Compound, Symmetry, System, Functional, Remark, Result, experiment
Sc4Ni2RhAu, R-3m, -, r²SCAN, -, per-atom electron population of the occupied Sc(3d) states 1.9; mean energy of the filled scandium 3d states measured from the Fermi level -2.28 eV; per-atom electron population of the occupied Ni(3d) states 8.9; mean energy of the filled nickel 3d states measured from the Fermi level -1.87 eV; per-atom electron population of the occupied Rh(4d) states 8.4; mean energy of the filled rhodium 4d states measured from the Fermi level -2.95 eV, -
Ca₃Pt₂Au, P4/mmm, -, MACE-MPA-0 (machine-learned potential), -, elastic modulus C44 31.52 GPa; ν (Hill average) 0.320; longitudinal sound velocity v_l (polycrystalline) 3.283 km s⁻¹; polycrystalline transverse sound velocity 1.688 km s⁻¹; Debye temperature Θ_D from the average sound velocity 200.5 K, -
MoGeO2, R-3m, -2% uniaxial strain along [11-20], HSE12s, -, calculated E_g 0.00 eV, -
ZrSiSb₂, Pm, -, r²SCAN, "metallic, and in good metals electrons carry most of the heat", bulk-to-shear modulus ratio 1.46; P-wave velocity V_P 5.04 km s⁻¹; sound velocity v_T (shear mode) 3.02 km s⁻¹; average sound speed v_avg 3.34 km s⁻¹; Debye temperature 352 K; minimum lattice thermal conductivity 0.77 W/mK, -
CsBS₂, Immm, -, r²SCAN, -, V/N 31.4 Å^3/atom, -
GeS(100) (Pnma) with a TiRe(100) (Pm-3m) overlayer, -, -, r²SCAN+rVV10, this method failed a lab check: work of separation, interface separation energy 3.24 J/m2, -
joegoldsteinite (MnCr₂S₄), -, -, PBE+U, -, site-resolved spin magnetic moment of Mn 4.31 μ_B; site-resolved spin magnetic moment of Cr 3.01 μ_B, "ordered moment 4.7 μB (for Mn, at 4.2 K, by neutron diffraction), ordered moment 3 μB (for Cr, at 4.2 K, by neutron diffraction)"
TaCoB₂, Pnma, -, r²SCAN, -, volumetric mass density 11.56 g/cm^3; E_compound − E_competing phases 18 meV per atom; E_coh 6.88 eV/atom; DOS at E_F 0.33 per eV per atom, -
MgGe(BO₃)₂, R-3, at 600 K, r²SCAN, -, κ_L 9.1 W/mK; lattice contribution to thermal conductivity in the isotopically pure limit 9.4 W/mK; polycrystalline lattice thermal conductivity (100 nm grain size) 7.2 W/mK; phonon thermal diffusivity 2.3 mm²/s; volumetric specific heat at constant volume 3.96 MJ/(m³ K); C_v-weighted anharmonic phonon linewidth as % of frequency 1.7, -
Ti10GaSb6, P-31m, -, r²SCAN, -, small-sphere absorption in water over the 400–700 nm range 17 μm²/μm³; small-sphere absorption in water over the 700–1350 nm range 5.6 μm²/μm³, -
Na₅(CN₂)₃, Im-3m, -, r²SCAN, -, N magnetic moment 0.08 μ_B, -
YScGe₂O₇, C2, p-type transport, r²SCAN + SOC, -, Seebeck coefficient at 300 K and a carrier concentration of 1e+18 cm⁻³ 658 μV/K; Seebeck coefficient at 300 K and a carrier concentration of 1e+19 cm⁻³ 460 μV/K; Seebeck coefficient at 300 K and a carrier concentration of 1e+20 cm⁻³ 267 μV/K; Seebeck coefficient at 300 K and a carrier concentration of 1e+21 cm⁻³ 110 μV/K, -